Computed values

GGA-PBEsol run on CuInSn in F-43m finished: C44 = 22.33 GPa, VRH Poisson's ratio = 0.346, v_L (polycrystal) = 3.700 km s⁻¹, shear sound speed (polycrystalline) = 1.797 km s⁻¹, Debye characteristic temperature from elastic data = 218.0 K
r²SCAN run on Ca3IrC4 in C2/m, No. 12 finished: DOS at the Fermi level = 0.24 per eV per atom
r²SCAN+D4 run on AsSI in P21/m finished: calculated energy gap = 1.55 eV
r²SCAN with HSE06 band edges run on NaGaO2 in Pna21, Mg on Ga's site (remark: further charges may be stable) finished: number of unpaired electrons in the 0 charge state = 1, number of unpaired electrons in the -1 charge state = 0.00
r²SCAN+rVV10 run on Ba9Bi2Te6 in P21/c, No. 14 finished: G = 14 GPa, modulus of elasticity = 37 GPa
r²SCAN+rVV10 run on HgAlPSe in Pca21, No. 29 finished: formation energy = -0.51 eV/atom
r²SCAN+rVV10 shifted to the HSE06 gap run on LaMgGeBr in R-3m, No. 166 finished: calculated absorption onset relative to the band gap = 0.28 eV, direct optical absorption onset E_onset at 10 μm⁻¹ = 1.98 eV, direct optical absorption coefficient α at λ = 589 nm = 19 per μm, photovoltaic efficiency limit of a 0.5 μm film from direct optical transitions = 24.0 %
HSE run on MoF5 in C2/m, No. 12 finished: calculated energy gap = 2.42 eV
r²SCAN run on B19 WIr in Pmma, No. 51 finished: formation energy = -0.30 eV/atom
r²SCAN run on Zr5AgIn3 in P63/mcm, No. 193 finished: σ_abs/V for a small spherical nanoparticle in water at λ = 400–700 nm = 17 μm²/μm³, σ_abs/V for a small spherical nanoparticle in water at λ = 700–1350 nm = 5.8 μm²/μm³
r²SCAN+rVV10 run on Cs2RbAcBr6 in P21/c, No. 14 finished: minimum Ac–Br interatomic distance = 3.02 Å, minimum Rb–Br interatomic distance = 3.30 Å, minimum Cs–Br interatomic distance = 3.58 Å
B3LYP run on zero-dimensional perovskite Cs4PbBr6 in R-3c, No. 167, at the r2SCAN+rVV10 geometry finished: calculated energy gap = 5.14 eV [observed: optical gap 3.9 eV (Pb2+ A-band transition energy)]